First-principles data

HSE12s run on MnPSe4 in C2/m, two-dimensional crystal, layer count 2 finished: density of states within about 0.2 eV of the Fermi level = 0.367 states/eV per atom, spin polarisation near the Fermi level = 16.52 %, largest spin moment on one atom = 3.900 μB
r²SCAN run on (011) NiRh2Tb2 surface in Cmce, nonmagnetic calculation finished: surface energy = 1.6 J/m2
r2SCAN+rVV10 run on Se3SnTi in Pnma finished: field gradient Vzz (Ti) = -1.67 ×10²¹ V/m², field gradient's asymmetry (Ti) = 0.43, quadrupole coupling size (Ti) = 10.0 MHz, highest NQR line (Ti) = 2.10 MHz, field gradient Vzz (Sn) = -10.0 ×10²¹ V/m², field gradient's asymmetry (Sn) = 0.50
HSE06 run on KTaO3 (potassium metatantalate) in Pm-3m, biaxially strained by +1.5% in the (110) plane finished: calculated smallest direct gap = 4.002 eV [lab value: unstrained KTaO3 (Pm-3m): smallest direct gap = 4.15 eV (295 K, spectroscopic ellipsometry)]
HSE06 run on amorphous Si40N40O20, bromine-for-oxygen substitution, mean across sites (remark: this method failed its lab check in oxides; a learned potential made the glass) finished: transition level above valence band (+1/0) = 2.71 eV, transition level below conduction band (+1/0) = 1.98 eV, transition level above valence band (0/-1) = 2.33 eV, transition level below conduction band (0/-1) = 2.35 eV, transition level above valence band (+1/-1) = 2.52 eV, transition level below conduction band (+1/-1) = 2.16 eV
HSE06 run on rhombohedral strontium monouranate, sulfur-for-oxygen substitution (10-fold site), with 2.08% sulfur finished: calculated widest gap near the Fermi level = 3.099 eV, calculated gap between filled and empty levels = 3.099 eV
r²SCAN run on La3YNi8 in R3m finished: electrons per atom (filled shells, La 5d) = 2.6, band centre from the Fermi level (filled shells, La 5d) = -2.78 eV, electrons per atom (filled shells, La 4f) = 0.3, band centre from the Fermi level (filled shells, La 4f) = -1.91 eV, electrons per atom (filled shells, Y 4d) = 2.2, band centre from the Fermi level (filled shells, Y 4d) = -2.72 eV
r²SCAN run on Ag4LaPd in F-43m finished: states at the Fermi level per eV per atom of its element (La 5d) = 1.84, states at the Fermi level per eV per atom of its element (La 4f) = 0.11, states at the Fermi level per eV per atom of its element (Pd 4d) = 0.13, states at the Fermi level per eV per atom of its element (Ag 4d) = 0.085
r²SCAN run on CaLiPt2Si2 in P-3m1 finished: colour CIELAB (L*) = 86, colour CIELAB (a*) = -5, colour CIELAB (b*) = 9, colour CIELAB (C*) = 11
r2SCAN+rVV10 run on Br4I2Rb2Te in I4/mmm finished: electron mass (in the ab plane) = 0.42 m_e, electron mass (along c) = 0.26 m_e
PBE0 run on monoclinic zirconium(IV) oxide in P21/c, defect pair of a hafnium-for-zirconium substitution and a silicon-for-zirconium substitution finished: transition level above valence band (+1/0) = 1.11 eV, transition level above valence band (0/-1) = 5.09 eV
r²SCAN run on BaZr(IO3)6 in P-1 finished: calculated band gap = 3.9 eV